Calculated properties

With PBEsol with the coupling to phonons, we obtain for ZrRe2 in P63/mmc an electronic specific heat coefficient γ of 10.69 mJ/(mol K²). Experimentally, ZrRe2 (P63/mmc) has a Sommerfeld coefficient of 12.9 mJ/(mol K²) (at low temperatures, from the heat capacity, on a polycrystal).
Calculations on NaAg2 in Fd-3m with PBEsol with the coupling to phonons yield an electronic specific heat coefficient γ of 2.31 mJ/(mol K²). Measurements on it find a Sommerfeld coefficient of 2.7 mJ/(mol K²) (corrected for about 5 wt% of silver impurity, from the low-temperature heat capacity, on a polycrystal).
With PBEsol with the coupling to phonons, we obtain for PdBi₂ in Fm-3m an electronic specific heat coefficient γ of 3.30 mJ/(mol K²). Measurements on PdBi2 (I4/mmm) find a Sommerfeld coefficient of 7.38 mJ/(mol K²) (at a low temperature, by relaxation calorimetry, on a single crystal).
Calculations on NiSi in Pmmn with PBEsol with the coupling to phonons yield an electronic specific heat coefficient γ of 1.54 mJ/(mol K²). When NiSi (Pnma) is measured, the Sommerfeld coefficient is 1.73 mJ/(mol K²).
With PBEsol with the coupling to phonons, we obtain for YAl2Si2 in P-3m1 an electronic specific heat coefficient γ of 4.73 mJ/(mol K²). In experiments on it, the Sommerfeld coefficient is 5.9 mJ/(mol K²) (CaAl2Si2 type, polycrystal, trace of Al impurity, relaxation calorimetry).
With PBEsol with the coupling to phonons, we obtain for PdBi in P6₃/mmc an electronic specific heat coefficient γ of 3.40 mJ/(mol K²). When PdBi (P21) is measured, the Sommerfeld coefficient is 4.42 mJ/(mol K²) (below 5 K, from the heat capacity, on a single crystal).
With PBEsol with the coupling to phonons, we obtain for WP2 in C2/m an electronic specific heat coefficient γ of 2.34 mJ/(mol K²). In experiments on WP2 (Cmc21), the Sommerfeld coefficient is 1.5 mJ/(mol K²) (at low temperatures, by heat capacity, on single crystals).
With PBEsol with the coupling to phonons, we obtain for Mo2C in P-31m an electronic specific heat coefficient γ of 8.46 mJ/(mol K²). When Mo2C (alpha-Mo2C, orthorhombic, Pbcn) is measured, the Sommerfeld coefficient is 6.81 mJ/(mol K²) (polycrystal, nominal composition Mo0.65C0.35, calorimetry).
Calculations on MoP in P63/mmc with PBEsol with the coupling to phonons yield an electronic specific heat coefficient γ of 2.97 mJ/(mol K²). Experimentally, MoP (P-6m2) has a Sommerfeld coefficient of 2.38 mJ/(mol K²) (from the heat capacity, on a single crystal).